DFT results

The point defect Li_Mg in LaMg3Bi3 (R-3) was studied in r²SCAN+rVV10 with HSE06 band edges, where its (0/-1) CTL above the VBM equals 0.01 eV and its (0/-1) CTL below the CBM equals 1.03 eV.
Au2Ga (Fm-3m) was studied in PBEsol, where its average volume per atom equals 18.6 Å3/atom. In experiments on Au2Ga (Cmc21), the volume is 16.81 Å³/atom (diffraction).
Within r²SCAN+rVV10, Be2(BO3)(OH)·H2O (P1) is found to have a K0 of 81 GPa.
The point defect Sb_Nb (site 2 of 2) in Nb3MnSe6 (P6322) (1 in every 12 substituted) was studied in PBEsol, where its average DOS within approximately ±0.4 eV of the Fermi level equals 0.423 states/eV per atom, its total spin moment per cell equals 16.48 Bohr magnetons and its highest spin moment of any atom equals 3.862 Bohr magnetons.